Computed values

| Compound | Space group | Case | Functional | Remark | Result | experimental value |
|---|---|---|---|---|---|---|
| Cu₄Ni₃Mn | No. 12 | - | r²SCAN | - | net magnetic moment 0.0 μB/atom | - |
| ilmenite zinc tin trioxide | - | face: (1 1 0) | a search for surface states (r²SCAN) | - | theoretical gap at the face 1.49 eV | - |
| SnTeSe₄ | No. 10 | - | HSE06 + SOC | - | undoped conductivity over relaxation time (third, 300 K) 0.021 ×10¹⁸ per Ω m s; undoped conductivity over relaxation time (third, 600 K) 0.55 ×10¹⁸ per Ω m s; undoped conductivity over relaxation time (third, 900 K) 2.0 ×10¹⁸ per Ω m s | - |
| NH₉P₂O₈ | No. 14 | - | r²SCAN+rVV10 | - | field gradient Vzz (N) -0.89 ×10²¹ V/m²; field gradient's asymmetry (N) 0.86; quadrupole coupling size (N) 0.438 MHz; highest NQR line (N) 0.423 MHz | - |
| OsRb₂Cl₄F₂ | No. 139 | - | r²SCAN+rVV10 | - | mean electron effective mass 39.00 m_e | - |
| amorphous Zr-Hf-Ti-O (cation ratio Zr:Hf:Ti = 54:27:19) | - | - | r²SCAN+rVV10 | a learned potential made the glass; this method failed its lab check; its conductivities tend to be low | Allen-Feldman thermal conductivity (100 K) 0.443 W/(m K); Allen-Feldman thermal conductivity (150 K) 0.640 W/(m K); Allen-Feldman thermal conductivity (200 K) 0.786 W/(m K); Allen-Feldman thermal conductivity (250 K) 0.891 W/(m K); Allen-Feldman thermal conductivity (400 K) 1.06 W/(m K); Allen-Feldman thermal conductivity (500 K) 1.11 W/(m K) | - |
| GdRbSe₂ | No. 166 | - | r²SCAN | - | volume 31 Å³/atom | volume = 30.84 Å³/atom (153 K, diffraction) |
| C₂H₆N₈O₃ | No. 2 | - | r²SCAN+rVV10 | - | electron mass (at 16° from c) 3.5 m_e; electron mass (at 17° from a) 7.3 m_e; electron mass (at 5° from the normal to the ac plane) 24 m_e | - |
| ZnLi₂SiTe₄ | No. 121 | - | GGA-PBEsol | without LO-TO splitting | highest zone-center phonon frequency 381 cm-1 | - |
| Sc₂Sr₃TeO₉ | No. 164 | - | GW (G₀W₀@r²SCAN) | - | theoretical least direct gap 5.89 eV; quasiparticle weight at valence top 0.77; quasiparticle weight at conduction bottom 0.82; theoretical band gap with spin-orbit coupling 5.84 eV; theoretical least direct gap with spin-orbit coupling 5.89 eV | - |
| RhS₂H | No. 160 | - | r²SCAN+rVV10 | - | nearest neighbours (H–S) 1.40 Å; nearest neighbours (Rh–S) 2.34 Å | - |
| BiGa₄Sb₃ | No. 215 | wavelength: 231, thickness: 10 | r²SCAN+rVV10 | - | share of sunlight that a flat surface absorbs 56 %; transmittance of daylight through a film 10 nm thick 29 %; width of the hyperbolic range of photon energy 0.00 eV; contrast of the reflectance between polarisations at 231 nm 0 points | - |